DFT results

crystal & symmetry & case & theory & calculated band gap [eV] & lab value \\
\hline
K2Cu3Ge5O14 & P-1, #2 & - & DFT-HSE06 & 3.75 & - \\
Cm3SbO7 & Cmcm, #63 & - & DFT-HSE06 & 3.53 & - \\
K4PtP2 & R-3m, #166 & - & rSCAN & 0.00 & - \\
Ti2Pt2GaSb & I-42d, #122 & (110) surface plane, 6.4 Å thick film & TASK & 0.00 & - \\
InGaO3 & Cmc2_1, #36 & - & DD-r²SCANH & 4.46 & InGaO3 (β-Ga2O3 type, C2/m): band gap = 3.3 eV (approximate) \\
Sb2S2Se & R-3m & at 2 GPa & r²SCANh & 0.87 & Sb2S2Se (alloy, Pnma): band gap = 1.42 eV (film, optical transmission) \\
LaAg2Au2 & C2/m, #12 & - & DFT-r2SCAN & 0.00 & - \\
Cr8Ir & I4/mmm, #139 & uniaxially strained by -3% along [001] & DFT-r2SCAN & 0.00 & - \\
PbSn2Mg2Te5 & I4mm & +2% uniaxial strain along [110] & DFT-r2SCAN & 0.61 & - \\
chalcopyrite CdGeP2 & I-42d, #122 & biaxial ε∥ = -1%, (110) plane & HISS & 2.18 & unstrained CdGeP2 (I-42d): band gap = 1.8 eV \\
Mo2FePt9 & P4/mmm, #123 & keeping the Cr2FePt9 lattice & HSE12 & 0.00 & - \\
VRuGa & P63/mmc & - & r²SCAN+rVV10 & 0.00 & - \\
PdC10N2H10I2 & C2/m & - & r²SCAN+rVV10 & 1.92 & - \\
Ti4CdAg & Pmmn & - & DFT-r2SCAN & 0.00 & - \\
rock-salt CaSe & Fm-3m & - & revPBE & 2.23 & band gap = 3.85 eV \\
ferroelectric LiTaO3 & R3c & - & DFT-r2SCAN & 4.36 & band gap = 4.7 eV \\
Pb3O4 & P42/mbc & - & revPBE & 1.14 & band gap = 2.1 eV (n-type) \\
ordered AlTa0.5Nb0.5O4 & P2, #3 & - & DFT-HSE06 & 4.86 & - \\
C28H18N6 & P-1, #2 & - & HSE06+D3 & 0.62 & - \\
ordered Mg0.5Cd0.5Zn2Rh4Ge & I4/mmm, #139 & - & HSE12s & 0.00 & - \\
CaBiNiO5 & P2_1/c, #14 & - & DFT-HSE06 & 2.44 & - \\
Hf4C2AsTe & P-6m2 & (11-20) surface, 6.9 Å film & DFT-r2SCAN & 0.00 & - \\
HfSi5C6 & R3, #146 & +3% biaxial strain parallel to (0001), zero out-of-plane strain & DSH & 2.39 & - \\
AuCrGeS3 & Cmcm, #63 & - & DFT-HSE06 & 0.75 & - \\